Mo$_{6}$PtGa in Pm-3
functional: DFT-r2SCAN
remark: metallic, and in good metals electrons carry most of the heat
Wiedemann–Franz electronic thermal conductivity at 300 K: 14 W/mK
B/G ratio: 2.14
speed of longitudinal sound waves: 6.13 km/s
transverse speed of sound: 3.29 km/s
Debye velocity: 3.68 km/s
θ$_{D}$: 441 K
glass limit of κ$_{lat}$: 1.1 W/mK

fluorite-type cobalt disilicide
functional: DFT-r2SCAN
remark: metallic, and in good metals electrons carry most of the heat
Wiedemann–Franz electronic thermal conductivity at 300 K: 81 W/mK
B/G ratio: 2.49
speed of longitudinal sound waves: 7.73 km/s
transverse speed of sound: 3.95 km/s
Debye velocity: 4.43 km/s
θ$_{D}$: 568 K
glass limit of κ$_{lat}$: 1.6 W/mK
lab value: Debye temperature 520 K (calorimetric, low-temperature specific heat)

LaNiGa2 in Cmcm
functional: DFT-r2SCAN
remark: metallic, and in good metals electrons carry most of the heat
Wiedemann–Franz electronic thermal conductivity at 300 K: 25 W/mK
B/G ratio: 2.22
speed of longitudinal sound waves: 4.37 km/s
transverse speed of sound: 2.32 km/s
Debye velocity: 2.59 km/s
θ$_{D}$: 288 K
glass limit of κ$_{lat}$: 0.70 W/mK
lab value: Debye temperature 294 K (polycrystal, calorimetric, C/T = γ + βT² fit just above Tc)

Co$_{2}$B (dicobalt boride) in I4/mcm
functional: DFT-r2SCAN
remark: metallic, and in good metals electrons carry most of the heat
κ$_{e}$ at 300 K (Wiedemann–Franz, PBEsol): 49 W/mK
B/G ratio: 2.10
speed of longitudinal sound waves: 7.43 km/s
transverse speed of sound: 4.01 km/s
Debye velocity: 4.47 km/s
θ$_{D}$: 650 K
glass limit of κ$_{lat}$: 2.0 W/mK

Sr$_{3}$Pd$_{4}$Ge$_{4}$ in Immm
functional: DFT-r2SCAN
remark: metallic, and in good metals electrons carry most of the heat
Wiedemann–Franz electronic thermal conductivity at 300 K: 17 W/mK
B/G ratio: 2.41
speed of longitudinal sound waves: 4.24 km/s
transverse speed of sound: 2.19 km/s
Debye velocity: 2.45 km/s
θ$_{D}$: 260 K
glass limit of κ$_{lat}$: 0.61 W/mK

ScCu2Si2 in I4/mmm
functional: DFT-r2SCAN
remark: metallic, and in good metals electrons carry most of the heat
Wiedemann–Franz electronic thermal conductivity at 300 K: 75 W/mK
B/G ratio: 1.76
speed of longitudinal sound waves: 6.65 km/s
transverse speed of sound: 3.78 km/s
Debye velocity: 4.20 km/s
θ$_{D}$: 513 K
glass limit of κ$_{lat}$: 1.3 W/mK

TaH (tantalum monohydride) in Cccm
functional: DFT-r2SCAN
remark: metallic, and in good metals electrons carry most of the heat
Wiedemann–Franz electronic thermal conductivity at 300 K: 86 W/mK
B/G ratio: 2.81
speed of longitudinal sound waves: 4.63 km/s
transverse speed of sound: 2.27 km/s
Debye velocity: 2.55 km/s
θ$_{D}$: 350 K
glass limit of κ$_{lat}$: 1.1 W/mK